Calculated properties

Compound & Space group & Case & experiment & Method & Result \\
\hline
15R-silicon carbide & - & +0.75% (0001) biaxial strain & unstrained SiC (3C, F-43m): smallest direct gap 6.0 eV (298 K) & BLYP & calculated E$_{g}$ (direct) 3.537 eV \\
ordered TiNiGe$_{0.5}$Si$_{0.5}$ & Pmn2$_{1}$ & - & - & GGA-PBEsol & electronic DOS in a window of about ±0.4 eV centered on the Fermi energy 0.566 states/eV per atom \\
Cs$_{2}$BaO$_{4}$ & Fddd & - & - & r2SCAN meta-GGA & energy relative to competing phases 10 meV/atom \\
RbUTeSe & R-3m & - & - & GGA-PBE & density 6.35 g/cm3; energy relative to competing phases 15 meV/atom; atomisation energy per atom 4.05 eV atom⁻¹; D(E$_{F}$) 0.97 per eV per atom \\
AlAuHf & F$\bar{4}$3m & - & - & r²SCAN with spin-orbit coupling & spin splitting at the top of the valence band with the r2SCAN meta-GGA 92 meV; conduction-band-edge spin splitting calculated with r²SCAN 8 meV; CBM Rashba splitting parameter calculated with r²SCAN 0.31 eV Å; fraction of the CBM spin texture along a single axis (r2SCAN) 50 %; overall single-axis fraction of the CBM spin texture (r2SCAN) 33 % \\
C3HS5Cl & P1 & - & - & r²SCAN+D4 & formation energy 0.1 eV atom⁻¹ \\
ZnSiP$_{2}$ (zinc silicon phosphide) & P$\bar{4}$m2 & - & ZnSiP2 (chalcopyrite, I-42d): band gap 2.1 eV & HSE06 hybrid DFT & calculated band gap E$_{g}$ 1.5 eV \\
SrBaPI & R3m & - & - & r2SCAN meta-GGA & volume per atom 38 Å³ per atom \\
delafossite copper scandium oxide & R$\bar{3}$m & - & volume 12.75 Å³/atom (diffraction) & r²SCAN+rVV10 & volume per atom 13 Å³ per atom \\
Sr3ScSbSe3 & P4/mmm & - & - & an independent-particle absorption spectrum (r²SCAN+rVV10, shifted to HSE06's gap) & birefringence Δn at 589 nm 0.005; optical constant n at 589 nm 2.92; calculated optical absorption edge minus bandgap 0.00 eV \\
RbTlSe$_{2}$O$_{8}$ & P321 & - & - & r2SCAN meta-GGA & formation energy -1.0 eV atom⁻¹ \\
diamond (carbon) & - & -1% (001) biaxial strain & - & Tersoff (force field) & strain energy E$_{s}$ 4.279 meV/atom; direction-averaged in-plane stress σ$_{ip}$ (positive for tension) -12.32 GPa \\
BaInTeF & P4/nmm & - & - & r²SCAN+rVV10 & formation energy -2.1 eV atom⁻¹ \\
K3Au2Tl3 & P-62m & - & - & r²SCAN+rVV10 & calculated band gap E$_{g}$ 0.0 eV \\
L12 Cu$_{3}$Pd & - & (001) plane strained biaxially by +1.6%, remaining dimensions unchanged & - & r2SCAN meta-GGA & lowest Γ-point phonon frequency excluding acoustic modes (imaginary reported as negative) 135.8 1/cm \\
Mn$_{7}$CaO$_{12}$ & Im$\bar{3}$ & - & - & r²SCAN+rVV10 & formation energy -2.3 eV atom⁻¹ \\
Nb$_{4}$CN$_{3}$ & Fmm2 & neutral vacant Nb site (next to 2 C and 4 N), simulation box of 24 atoms & - & GGA-PBE & electronic DOS in a window of about ±0.4 eV centered on the Fermi energy 0.328 states/eV per atom \\
MnO$_{2}$ (manganese dioxide) & P4$_{2}$/m & - & MnO2 (pyrolusite, rutile type, P42/mnm): density 5.234 g/cm³ (298 K, X-ray density) & r²SCAN+U & density 3.46 g/cm3; energy relative to competing phases 27 meV/atom \\
ThCl3 & P63/m & - & - & r2SCAN meta-GGA & formation energy -2.3 eV atom⁻¹ \\
Zr3Ru2Pd & P-3m1 & - & - & GGA-PBE & magnetization M 0.0 μB per atom \\
BaSb4Te3 & P4/mmm & wavelength: 633, thickness: 10 & - & GGA-PBEsol & colour coordinate a* 0.00; CIE 1976 colour parameter b* 3; metric chroma (C*) 3; total solar absorptance of a smooth, flat surface 12 %; visible light transmission (VLT) at 10 nm film thickness 40 %; photon-energy span of the hyperbolic band 0.00 eV \\
BiBa$_{4}$S$_{5}$ & I4/m & - & - & time-dependent LDA & main peak position of the TDDFT energy-loss function 24.1 eV \\
MnZrSi & Pnma & - & - & r2SCAN meta-GGA & density 5.94 g/cm3; energy relative to competing phases -78 meV/atom; atomisation energy per atom 5.30 eV atom⁻¹; D(E$_{F}$) 0.24 per eV per atom \\
β-Bi$_{2}$Pd & - & - & - & r²SCAN, from the optical spectrum & Drude plasma frequency 6.27 eV \\
CaAgSn & Pnma & - & - & r2SCAN meta-GGA & calculated band gap E$_{g}$ 0.0 eV \\
SnWO$_{4}$ (tin tungstate) & I4$_{1}$md & - & - & RPBE & electronic DOS in a window of about ±0.4 eV centered on the Fermi energy 0.433 states/eV per atom \\
L11 CuNi & - & - & - & DFT-LDA & volume per atom 10 Å³ per atom \\
ordered Zr$_{0.5}$Ti$_{0.5}$Si & Pmn2$_{1}$ & - & - & PET-OMat-S (machine-learned potential) & VRH shear modulus G 87.88 GPa; E$_{VRH}$ 218.0 GPa \\
ZnIn2Se4 & Fd-3m & - & - & r²SCAN+rVV10 & magnetization M 0.0 μB per atom \\
NiNb3S6 & P6322 & double counting: fixed, kelvin: 600 & NiNb3S6 (P6322): band gap 0 eV (metallic, no gap) & PBEsol+DMFT at 600 K with a fixed double counting, paramagnetic & DMFT-calculated electronic gap of the paramagnet 0.0 eV; mass enhancement m*/m from DFT+DMFT 1.6; DMFT Sommerfeld coefficient C$_{el}$/T per formula unit 42.3 mJ/(mol K²); largest dynamically screened local magnetic moment along a single axis in the paramagnetic phase (DMFT) 0.6 μ_B; highest DMFT-calculated instantaneous local moment along the quantization axis 1.68 μ_B \\
InTe (indium monotelluride) & P6$_{3}$/mmc & ultrathin sheet, 2-layer & - & r²SCAN+D3(BJ) & cleavage energy E$_{cl}$ 0.2 J m⁻² \\
AcTlTe$_{2}$ & I4$_{1}$/amd & - & - & r²SCAN+rVV10 & density 7.35 g/cm3; energy relative to competing phases 40 meV/atom; atomisation energy per atom 4.11 eV atom⁻¹ \\